InScS<sub>2</sub> (space group P6<sub>3</sub>/mmc, hexagonal) by DFT-r2SCAN => net magnetization 0.00 μ_B/atom
Al<sub>3</sub>Ag<sub>3</sub>Co<sub>2</sub> (space group P4/mmm, tetragonal), under 10 GPa pressure by r²SCAN+rVV10 => net magnetization 0.23 μ_B/atom
Zr3PS4 (space group R-3m) by DFT-r2SCAN => net magnetization 0.00 μ_B/atom
Ba4BiIr3O12 (space group C2/m) by DFT-r2SCAN => net magnetization 0.00 μ_B/atom
BiCuO(AsO4) (space group P-1) by r²SCAN+U => net magnetization 0.00 μ_B/atom
VPt3 (space group Pm-3m) by r²SCAN+rVV10 (remark: doubtful) => net magnetization 0.33 μ_B/atom [measured: saturation moment per atom 0.025 μB (4.2 K, high-field magnetization to 150 kOe)]
Ga<sub>4</sub>NiCo<sub>2</sub>Ir (space group R-3m, rhombohedral), (11-20) surface plane, t<sub>film</sub> = 10.3 Å by HISS => net magnetization 0.41 μ_B/atom
RuUK<sub>2</sub>O<sub>6</sub> (space group Fm-3m, cubic) by DFT-r2SCAN => net magnetization 0.00 μ_B/atom